Computed values

1. Y<sub>2</sub>Sc<sub>3</sub>Ru<sub>4</sub> (space group I4/mmm): r2SCAN bulk modulus 97 GPa
2. Ba<sub>3</sub>LaInW<sub>2</sub>O<sub>12</sub> (space group R3m): r2SCAN E_above_hull 50 meV/atom, E<sub>coh</sub> per atom 6.13 eV atom⁻¹, mass density 7.77 g/cm3, formation energy per atom including spin-orbit coupling -2.834 eV atom⁻¹
3. Ba3Nb2MoO9 (space group P-3m1): r2SCAN+U O 2p PDOS per atom integrated over occupied states 5.0, oxygen 2p band centre (filled states only, Fermi level at zero) -5.41 eV
4. monoclinic BaBiO<sub>3</sub> (space group C2/m), +1.5% (001) biaxial strain: PBEsol volume 17 Å³ per atom; vs experiment: unstrained BaBiO3 (C2/m): volume 16.35 Å³/atom (diffraction)
5. Rh<sub>2</sub>SnS<sub>3</sub> (space group P-3m1): r2SCAN mean net atomic charge of Rh from Bader analysis 0.27 e, mean net atomic charge of Sn from Bader analysis 1.09 e, mean net atomic charge of S from Bader analysis -0.54 e
6. BaCaGe (space group Pnma), at 600 K: r2SCAN median phonon MFP for thermal transport 16 nm, v<sub>median</sub> of heat-carrying phonons 1.9 km s⁻¹, median relaxation time τ of the heat carriers 7.0 ps
7. Ti<sub>3</sub>Sn<sub>5</sub>S<sub>12</sub> (10-1) surface (space group Pm), Sn termination above S, 2 S and Sn, from the bulk band edges: r2SCAN+rVV10 VBM depth below vacuum 4.6 eV
8. Ca<sub>2</sub>YAu<sub>2</sub> (space group P4/mbm): r2SCAN volume-normalised absorption cross-section of a small spherical particle in water over 400–700 nm 34 μm²/μm³, volume-normalised absorption cross-section of a small spherical particle in water over 700–1350 nm 4.9 μm²/μm³
9. NiPdSb (space group P4/nmm): r2SCAN E<sub>f</sub> -0.3 eV atom⁻¹
10. CaSnB<sub>2</sub>S<sub>6</sub> (space group R-3): r2SCAN heat capacity per unit mass at constant volume and 298 K 0.543 J/g·K
11. Cu<sub>3</sub>AlNi<sub>2</sub>O<sub>6</sub> (space group C2/m): PBEsol+SOC electronic DOS in a window of about ±0.4 eV centered on the Fermi energy 0.385 states/eV per atom, largest atomic spin magnetic moment 0.802 Bohr magnetons, maximum absolute site-resolved orbital moment m<sub>orb</sub> 0.064 Bohr magnetons
12. SrZnSn(PO<sub>4</sub>)<sub>2</sub> (space group P-1): r2SCAN electron Fröhlich parameter α<sub>e</sub> 7.93, Frohlich coupling strength for holes 10.2, effective longitudinal optical phonon frequency 47 meV
13. Ni16Ge15Te (space group Pm): r2SCAN volume 14 Å³ per atom
14. Mo<sub>3</sub>ReC<sub>2</sub> (space group P-6m2): r2SCAN mass density 11.45 g/cm3, energy above the convex hull of competing phases 141 meV/atom, E<sub>coh</sub> per atom 6.59 eV atom⁻¹, density of states at the Fermi energy 0.55 per eV per atom
15. ZnHfN<sub>2</sub> (110) surface (space group I-42d), 6.6 Å thick film: HSE06 conduction band minimum below the vacuum level 2.4 eV
16. amorphous hafnium lanthanum oxide (Hf<sub>0.84</sub>La<sub>0.16</sub>O<sub>1.92</sub>): r2SCAN+rVV10 (remark: a learned potential made the glass) ρ 8.850 g/cm3, modulus of elasticity 140.373 GPa, cation coordination number (mean) 6.507, average bond length d<sub>avg</sub> 2.178 Å, formation energy -3.754 eV atom⁻¹
17. Y3Ni2Ge3 (space group Cmcm), (010) surface, ending in 2 Y over 2 Ge: r2SCAN surface energy γ 1.0 J m-2
18. K<sub>4</sub>BiPu<sub>3</sub>S<sub>8</sub> (space group R-3m): r2SCAN+rVV10 width of the fully spin-polarized energy window below the VBM 1.42 eV, absolute difference between majority- and minority-spin CBM energies 0.65 eV
19. Ti4MnInGaAl (space group Pmmm), (101) surface: r2SCAN E<sub>vac</sub> − E<sub>F</sub> 4.0 eV
20. InBr<sub>3</sub> (space group C2/m), ultrathin sheet, 3-layer slab: HSE06+D3 conduction band minimum below the vacuum level 4.1 eV
21. CuNbO<sub>3</sub> (space group P2<sub>1</sub>/c), at 300 kelvin: r2SCAN frequency below which phonons contribute 50% of κ<sub>L</sub> 92 cm-1, frequency below which phonons contribute 90% of κ<sub>L</sub> 268 cm-1
22. C<sub>6</sub>H<sub>8</sub>O<sub>5</sub> (space group P2/c): r2SCAN+rVV10 H–O nearest-neighbor distance 0.98 Å, C–H nearest-neighbor distance 1.08 Å, C–O nearest-neighbor distance 1.37 Å
23. BaSb2O6 (space group P4/mmm), -2% biaxial strain in the (001) plane: AM05 electronic DOS in a window of about ±0.2 eV centered on the Fermi energy 0.211 states/eV per atom
24. K<sub>2</sub>SnAs<sub>2</sub>S<sub>6</sub> (space group P-3), hole-type charge carriers: HSE06 with spin–orbit coupling Seebeck coefficient at 900 K and a carrier concentration of 1e+18 cm⁻³ 793 uV/K, Seebeck coefficient at 900 K and a carrier concentration of 1e+19 cm⁻³ 595 uV/K, Seebeck coefficient at 900 K and a carrier concentration of 1e+20 cm⁻³ 396 uV/K, Seebeck coefficient at 900 K and a carrier concentration of 1e+21 cm⁻³ 197 uV/K